First-principles data

Q: What does r2SCAN give for Ti2Sn in P6_3/mmc (+3% biaxial strain in the (0001) plane)?
A: The volume is 19.1 Å³/atom.
As measured, unstrained Ti2Sn (P63/mmc) has a volume of 17.81 Å³/atom (diffraction).

Task: estimate the r2SCAN result for CsYSiO4 in P2_1/m.
Answer: volume 17.2 Å³/atom